We ran the study of a defect (r2SCAN, against HSE06's band edges, with one trapped carrier's self-interaction removed) on Ga on Zn's site in kesterite Ag2ZnGeS4 (I-4) and found that its defect's formation energy in mid-gap, under the growth that favours it is 0.16 eV.
When the point defect Pm_Sn in monoclinic TiSn₉O₂₀ (C2/m, No. 12) (4i site at (0.2, 0, 0.2), under the growth conditions most favorable for the defect) is calculated with r2SCAN with HSE06 band edges (remark: further charges may be stable), the formation energy with Fermi level at valence band top (charge +1) is 3.44 eV, the formation energy with Fermi level at valence band top (charge 0) is 3.16 eV and the formation energy with Fermi level at valence band top (charge -1) is 4.00 eV.
We ran r2SCAN on hexagonal Mg₃RhIn₃Ge₂ (P6̄2m, No. 189) and found that its nearest neighbours (Rh–In) is 2.71 Å, its nearest neighbours (In–Ge) is 2.77 Å and its nearest neighbours (Mg–Rh) is 2.81 Å.
When hexagonal Sc₄GaGeN₂ (P6̄m2, No. 187) is calculated with r2SCAN, the states at the Fermi level per eV per atom of its element (Sc 3d) is 0.65, the states at the Fermi level per eV per atom of its element (Ga 4s) is 0.031, the states at the Fermi level per eV per atom of its element (Ga 4p) is 0.34, the states at the Fermi level per eV per atom of its element (Ge 4s) is 0.012, the states at the Fermi level per eV per atom of its element (Ge 4p) is 0.19 and the states at the Fermi level per eV per atom of its element (N 2p) is 0.022.
When Sr2CoO4 (Cmce) is calculated with r2SCAN+U, the elastic constant (C11) is 221 GPa, the elastic constant (C12) is 76.6 GPa, the elastic constant (C13) is 76.6 GPa, the elastic constant (C22) is 201 GPa, the elastic constant (C23) is 63.7 GPa and the elastic constant (C33) is 201 GPa.
We ran r2SCAN+D4 on CuAlBr4 (I-4) and found that its volume is 28 Å³ per atom. Experiment gives CuAlBr4 (P-42c) a volume of 29.04 Å³/atom (293 K, diffraction).
We ran PBEsol on half-Heusler YNiBi (F-43m) (+2% biaxial strain in the (001) plane) (remark: doubtful: the gap is so narrow that the bands may be crossed or inverted) and found that its computed smallest direct gap is 0.400 eV.
When the (112) surface of CdZnS2 (P-4m2) (ending in S over CdZn) is calculated with r2SCAN, the surface energy is 0.5 J/m².
When tetragonal Hf₂NiPdCu₂Ga₂ (P4̄m2, No. 115) is calculated with r2SCAN, the quadrupole coupling size (Ni) is 0.926 MHz, the highest NQR line (Ni) is 0.463 MHz, the field gradient Vzz (Pd) is -0.25 ×10²¹ V/m², the field gradient's asymmetry (Pd) is 0.00, the quadrupole coupling size (Pd) is 3.97 MHz and the highest NQR line (Pd) is 1.19 MHz.
We ran r2SCAN on monoclinic Ag₆CuF₈ (C2/m, No. 12) and found that its energy above hull is 50 meV/atom, its cohesive energy is 3.13 eV/atom and its density is 6.73 g/cm³.
We ran r2SCAN on hexagonal Hf₆RuAl₂ (P6̄2m, No. 189) and found that its wavelength (dip in reflectance) is 580 nm and its reflectance (dip in reflectance) is 46 %.
We ran r2SCAN+D4 on monoclinic C₃₄H₂₄Te₂ (C2/c, No. 15) and found that its hole mass (harmonic mean over directions) is 1.157 m_e.
We ran r2SCAN+rVV10 on rhombohedral La₂BiTe (R3̄m, No. 166) and found that its quadrupole coupling size (Bi) is 33.6 MHz, its highest NQR line (Bi) is 5.60 MHz, its field gradient Vzz (Te) is -2.20 ×10²¹ V/m² and its field gradient's asymmetry (Te) is 0.00.
We ran r2SCAN+rVV10 on a film of Cu₂HgSiS₄(010) on ThCu₂P₂(101̄1) and found that its work of separation is 0.74 J/m², its shortest distance across is 2.21 Å and its interface dipole is 0.71 eV.
We ran r2SCAN shifted to the HSE06 gap on monoclinic CeO(SeO₄) (C2/c, No. 15) and found that its refractive index at long wavelengths is 1.80, its electronic permittivity is 3.24, its refractive index at 589 nm is 1.84, its birefringence at long wavelengths is 0.261, its birefringence at 589 nm is 0.290 and its Abbe number is 27.
We ran HSE06 on orthorhombic MnFe₂Co₈Ni (0 1 0) (Cmm2, No. 35) (5.2 Å thin film) (remark: doubtful: it includes the strain energy of another functional's geometry) and found that its surface energy is 1.5 J/m².
When monoclinic CsAgAsCl₆ (C2, No. 5) ([001] axis strained uniaxially by -0.5%) is calculated with PET-OMAD-S (machine-learned potential), the lowest optical phonon at the zone centre (negative if imaginary) is 28.46 cm⁻¹.
We ran r2SCAN on hexagonal ordered K₂NaAs₀.₅P₀.₅ (P6̄m2, No. 187) and found that its lowest optical phonon at the zone centre (negative if imaginary) is 60.55 cm⁻¹.
We ran r2SCAN on ScZr5 (Cmmm) and found that its unscreened plasma energy of free electrons is 4.46 eV, its least unscreened plasma energy over polarisations is 4.35 eV, its lowest plasmon is 7.71 eV, its plasmonic quality −ε1/ε2 at 633 nm is 0.35, its sunlight absorbed by an opaque piece is 36 % and its daylight through a 10 nm film is 27 %.
We ran HSE06 on monoclinic Ge₃Te₄ (1 1 0) (C2/m, No. 12) (11.4 Å thin film) and found that its work function is 5.0 eV.
We ran rev-vdW-DF2 on MgTe2 (P-3m1) (no spin) and found that its volume is 29 Å³ per atom. In the lab, MgTe2 (Pa-3) shows a volume of 28.89 Å³/atom (diffraction).
When conduction electrons in isokite (CaMg(PO₄)F) is calculated with HSE06 + SOC, the highest power factor over relaxation time (300 K) is 2.9 ×10¹⁰ W/(m K² s), the highest power factor over relaxation time (600 K) is 8.3 ×10¹⁰ W/(m K² s) and the highest power factor over relaxation time (900 K) is 15 ×10¹⁰ W/(m K² s).
When MgZr4N5 (Immm) (+3% biaxial strain in the (001) plane, other dimensions held) is calculated with PBEsol, the computed band gap is 0.0 eV.
When monoclinic ordered Hg₀.₅Zn₀.₅Se₀.₅S₀.₅ (Cc, No. 9) is calculated with WC, the computed band gap is 0.2 eV.
We ran GW (G₀W₀@HSE06) on orthorhombic Ga₅P₃Te₃ (Pmm2, No. 25) (start: HSE06) and found that its computed band gap is 0.7 eV.
We ran r2SCAN+rVV10 with HSE06 band edges on a MgCl₂(0001)/Ge(111) heterostructure and found that its valence offset (film less substrate) is -4.34 eV and its conduction offset (film less substrate) is 1.99 eV.
We ran HSE06 on trigonal Mg₂YAs₂ (P3̄m1, No. 164) and found that its computed band gap is 0.0 eV.
We ran WC on orthorhombic ordered Cd₀.₂₅Zn₀.₇₅S₀.₇₅Se₀.₂₅ (Pmm2, No. 25) and found that its computed smallest direct gap is 1.582 eV.
We ran r2SCAN on hexagonal BaY₂Ga₆ (P6/mmm, No. 191) and found that its nearest neighbours (Ga–Ga) is 2.39 Å, its nearest neighbours (Y–Ga) is 3.30 Å and its nearest neighbours (Ba–Ga) is 3.34 Å.
When monoclinic Cu₂ZnSe₃ (Cc, No. 9) is calculated with HSE06, the computed band gap is 0.0 eV.
When orthorhombic YZn₃ (Pnma, No. 62) is calculated with r2SCAN, the reflectance (450 nm) is 55 %, the reflectance (550 nm) is 53 %, the reflectance (633 nm) is 56 % and the reflectance (650 nm) is 57 %.
We ran r2SCAN on triclinic Pd₁₃Si₂ (P1̄, No. 2) and found that its nearest neighbours (Pd–Si) is 2.34 Å and its nearest neighbours (Pd–Pd) is 2.65 Å.